First-principles data

Within r²SCAN, rhombohedral NbOF [R-3m] is found to have a cell volume per atom of 13 A^3/atom.
CdZn3O4 [P-4m2] (-1% uniaxial strain along [001]) was studied in optB86b-vdW, where its cell volume per atom equals 13 A^3/atom.
Within r²SCAN, Ir16ZnAl15 [Fm-3m] is found to have a cell volume per atom of 13 A^3/atom.
In experiments on BaAu5 (P6/mmm), the volume is 21.23 Å³/atom (diffraction). hexagonal BaAu5 [P6/mmm] was studied in r²SCAN, where its cell volume per atom equals 22 A^3/atom.
Within r2SCAN+rVV10, orthorhombic BaHoAgSe3 [Cmcm] is found to have a cell volume per atom of 26 A^3/atom.
Within HSE03, orthorhombic TaTiZn4 [Pmmm] is found to have a cell volume per atom of 15 A^3/atom.
trigonal dihafnium nitride [P-3m1] was studied in PET-OMat-S (machine-learned potential), where its cell volume per atom equals 16 A^3/atom.
Within HSE, monoclinic ZnInAlAs2Se [Cm] is found to have a cell volume per atom of 25 A^3/atom.
Within rVV10, monoclinic Bi2InSbTe6 [Cm] is found to have a cell volume per atom of 35 A^3/atom.
When Ta5Si3 (I4/mcm) is measured, the volume is 15.76 Å³/atom (diffraction). Within HSE06+D3, alpha-pentatantalum trisilicide is found to have a cell volume per atom of 15 A^3/atom.
chalcopyrite ZnGeSb2 [I-42d] was studied in r2SCAN+D4, where its cell volume per atom equals 28 A^3/atom.
monoclinic NbSnTeS2Se [Cm] was studied in r2SCAN+rVV10, where its cell volume per atom equals 26 A^3/atom.
double perovskite Ba2YSbO6 [Fm-3m] was studied in r²SCAN, where its cell volume per atom equals 15 A^3/atom.
CaCd2Zn2Te5 [R3m] was studied in r²SCAN, where its cell volume per atom equals 34 A^3/atom.
tetragonal TiW2Al2 [P4/mbm] was studied in optB88-vdW, where its cell volume per atom equals 16 A^3/atom.
As measured, Ho7Co4InGe12 (P4/m) has a volume of 18.57 Å³/atom (293 K, diffraction). tetragonal Ho7Co4InGe12 [P4/m] was studied in r²SCAN, where its cell volume per atom equals 18 A^3/atom.